Crystal & Space group & Case & lab value & Functional & Remark & Result \\
\hline
barium copper gold phosphide Ba$_{2}$CuAu$_{3}$P$_{8}$ & C2 & - & - & r2SCAN & - & average distance from Au to its 2 nearest neighbors 2.361 Å; average distance from Cu to its 2 nearest neighbors 2.230 Å \\
lanthanum magnesium aluminum selenide La$_{3}$MgAlSe$_{7}$ & P6$_{3}$ & for T = 600 K & - & r2SCAN+rVV10 & - & median MFP of heat-carrying phonons 19 nm; median v$_{g}$ of heat-carrying phonons 2.1 km s⁻¹; median lifetime of the phonons responsible for heat conduction 7.0 ps \\
Ra2HOAt & C2/m & - & - & r2SCAN+rVV10 & - & per-atom electron population of the occupied O(2p) states 5.5; occupied O 2p band center relative to the valence band maximum -0.68 eV; per-atom electron population of the occupied H(1s) states 1.7; occupied H 1s band center relative to the valence band maximum -0.98 eV; per-atom electron population of the occupied At(6p) states 5.7; occupied At 6p band center relative to the valence band maximum -1.84 eV \\
Te2Se2O3 & P1 & - & - & r2SCAN+rVV10 & - & calculated density 5.55 g/cm³; E$_{compound}$ − E$_{competing}$ phases 29 meV/atom; cohesive energy of the solid 3.40 eV atom⁻¹ \\
Ge9C & R3m & +1.6% uniaxial strain along [0001], other dimensions held & - & HSE06 & - & electronic density of states near the Fermi level (within about 0.2 eV) 0.053 states/eV per atom; ΔE vs. the undeformed cell 3.077 meV/atom; tension-positive uniaxial stress 2.916 GPa \\
wurtzite-derived Zn$_{2}$PN$_{3}$ & - & for T = 600 K & - & r2SCAN & - & size of cubic forces relative to harmonic forces in per cent for classical thermal motion 19; four-phonon scattering as a percentage of all scattering of heat-carrying phonons 10; percent of lattice heat conduction due to interband phonon tunneling 3 \\
G-phase Ti$_{6}$Ni$_{7}$Al$_{16}$ & - & - & - & PBEsol+DMFT at 600 K with a fixed double counting & - & magnetic-ion PDOS normalized to the total DOS at the poorer DMFT gap edge (0 when the gap is absent or determined by a wide band) 0.00 % \\
tin telluride Sn$_{2}$Te$_{3}$ & R-3m & two-dimensional (2D) nanosheet, 2L & - & rVV10 & doubtful & cleavage energy 0.50 J/m2 \\
Ba(PF$_{6}$)F & P-1 & Y substitutional on Ba, at the chemical potential limit most favorable to the defect & - & r2SCAN with HSE06 band edges & - & formation energy for E$_{F}$ in the middle of the band gap 1.04 eV \\
potassium mercury phosphide K$_{4}$HgP$_{2}$ & R-3m & - & volume 35.78 Å³/atom (diffraction) & r2SCAN+rVV10 & - & atomic volume 35.0 Å3/atom \\
ZnSnAsP & I2$_{1}$2$_{1}$2$_{1}$ & uniaxially strained by +1.2% along [100] & - & GW (G0W0 from r2SCAN) & - & calculated lowest direct band-gap energy E$_{dir}$ 1.095 eV \\
Sc3ZnN & Pm-3m & - & - & r2SCAN & - & ΔE$_{f}$ -1.10 eV atom⁻¹ \\
YbGaC3 & P6/mmm & - & - & r2SCAN & - & ΔE$_{f}$ -0.31 eV atom⁻¹ \\
iridium platinum silicide IrPtSi$_{4}$ & I4$_{1}$/amd & - & - & r2SCAN & - & DOS at E$_{F}$ 0.20 per eV per atom \\
cesium neodymium thulium selenide Cs$_{2}$NdTmSe$_{4}$ & P2/m & - & - & HSE06 & 4f levels left out & calculated direct band gap 2.53 eV \\
Mn7GeN2 & P4/mmm & - & - & r2SCAN & - & reflectivity for light of wavelength 450 nm 43 %; reflectivity for light of wavelength 550 nm 47 %; reflectivity for light of wavelength 633 nm 49 %; reflectivity for light of wavelength 650 nm 50 % \\
C$_{15}$H$_{11}$MnN$_{12}$ & P-1 & - & - & r2SCAN+rVV10 & - & closest C–H contact distance 1.08 Å; distance between nearest nitrogen atoms 1.15 Å; closest C–N contact distance 1.33 Å; closest Mn–N contact distance 1.96 Å \\
CdSnO2 & Pm & neutral Cd vacancy (site 3 of 3), 24-atom cell, from the pure elements & - & HSE06 & doubtful: it includes the strain energy of another functional's geometry & energy of formation 0.81 eV \\
Mg2ZrZn6 & P6/mmm & - & - & LDA & - & calculated bandgap 0.00 eV \\
iron titanium tantalum oxide FeTiTaO$_{6}$ & P4$_{2}$nm & - & - & r2SCAN+U & without LO-TO splitting & highest optical phonon frequency at Γ 841 1/cm \\
C$_{12}$H$_{9}$Br$_{2}$O$_{4}$P & Pc & - & - & r2SCAN+rVV10 & - & electron DOS effective mass 9.2 m0; N$_{c}$ at room temperature 7e+20 cm^-3; energy difference between the first and second conduction bands 0.00 eV; hole eff. mass 5.3 m0; valence-band density-of-states effective mass 5.7 m0; effective density of states for holes at room temperature 3.4e+20 cm^-3 \\
Mg5Au4In & P4/mmm & - & - & r2SCAN & - & mean Mg Bader volume 6.0 Å³; mean Au Bader volume 30.3 Å³; mean In Bader volume 34.5 Å³ \\
Ti4AlCN2 & P63/mmc & - & - & r2SCAN & - & interband part of Im ε(ω) at a photon energy of 0.5 eV 36; interband part of Im ε(ω) at a photon energy of 0.75 eV 25; interband part of Im ε(ω) at a photon energy of 1 eV 34; interband part of Im ε(ω) at a photon energy of 1.25 eV 66; interband part of Im ε(ω) at a photon energy of 1.5 eV 25; interband part of Im ε(ω) at a photon energy of 2 eV 22 \\
Ag2CuAsSe4 & I-4 & - & - & r2SCAN with spin–orbit coupling & The undoped crystal's own electrons and holes change the coefficient by 10 μV/K or more up to 10¹⁹ per cm³ at 300 K, up to 10²⁰ at 600 K and up to 10²⁰ at 900 K, and the second set's often at heavier doping and lower temperature too. Those values, of which some even have their sign reversed, hang on the gap, and on giving electrons and holes the same relaxation time. r2SCAN can close a real gap. HSE06 gives these bands a gap of 0.41 eV & a-axis Seebeck coefficient α$_{a}$ (undoped, T = 300 K) -40 uV/K; a-axis Seebeck coefficient α$_{a}$ (undoped, T = 600 K) -32 uV/K; a-axis Seebeck coefficient α$_{a}$ (undoped, T = 900 K) -18 uV/K; S$_{c}$ (undoped, 300 K) -64 uV/K; S$_{c}$ (undoped, 600 K) -8 uV/K; S$_{c}$ (undoped, 900 K) 41 uV/K \\
rubidium niobium vanadium chloride Rb$_{2}$Nb$_{6}$VCl$_{18}$ & R-3 & for T = 300 K & - & r2SCAN+U & - & lattice heat conductivity 1.2 W/mK; isotopically pure lattice thermal conductivity 1.2 W/mK; κ$_{ph}$ with boundary scattering for 100 nm grains 0.89 W/mK; phonon thermal diffusivity D$_{ph}$ 0.74 mm²/s; volumetric heat capacity at constant volume 1.64 MJ/(m³ K); specific-heat-weighted anharmonic phonon linewidth in percent of frequency 1.8 \\
intermetallic CePt$_{2}$Al$_{2}$ & P4/nmm & - & - & r2SCAN & - & closest Pt–Al contact distance 2.48 Å; closest Ce–Pt contact distance 3.26 Å \\
lanthanum palladium telluride La$_{6}$PdTe$_{5}$ & C2/m & - & - & r2SCAN+rVV10 & - & ρλ along the worst axis 66.6 ×10⁻¹⁶ Ω m² \\
LaRhPdSn2 & P21/m & - & - & r2SCAN & - & electric field gradient V$_{zz}$ at Pd 6.28 ×10²¹ V/m²; (V$_{xx}$ − V$_{yy}$)/V$_{zz}$ at the Pd site 0.33; size of the Pd NMR quadrupolar coupling C$_{Q}$ 100 MHz; maximum palladium nuclear quadrupole resonance (NQR) frequency 29.5 MHz \\
silver gallium aluminum selenide Ag$_{2}$GaAlSe$_{4}$ & I-4 & - & - & r2SCAN & - & bulk modulus K 58 GPa \\
barium manganese germanide BaMnGe & P4/nmm & -1% equibiaxial strain in (100) & - & LDA & - & magnetic moment 1.07 μ_B/atom \\
intermetallic Y$_{3}$PdAl$_{3}$Sn$_{2}$ & P-62m & - & - & r2SCAN & - & DOS at the Fermi level (SOC included) 0.43 per eV per atom \\
WMoSi$_{4}$C$_{6}$ & P3m1 & neutral C-site vacancy (site 5 of 6), supercell of 48 atoms & - & r2SCAN & - & average outward displacement of the defect's nearest neighbors -0.167 Å; largest displacement of a host atom 0.414 Å \\